Crystal, Symmetry, Case, Functional, Volume per atom [Å³ per atom], lab value
indium monoxide (InO), I4/mmm, "biaxial ε_∥ = +1%, (001) plane", DFT-PBEsol, 18, -
TiCrSi₄C₆, Pmm2, -, DFT-PBEsol, 11, -
ZrTaNb₄N₆, P-6m2, -, DFT-r2SCAN, 11, -
Rb₃U₃ZrS₈, R-3m, -, r2SCAN+rVV10, 29, -
RhBiSe, P213, -, DFT (LDA), 20, -
Tm₂PtN₂, I4/mmm, -, DFT-HSE06, 14, -
rutile magnesium fluoride, -, -, DFT-PBEsol, 11, volume 10.73 Å³/atom (diffraction)
La₂AgSi, Amm2, -, DFT-r2SCAN, 28, -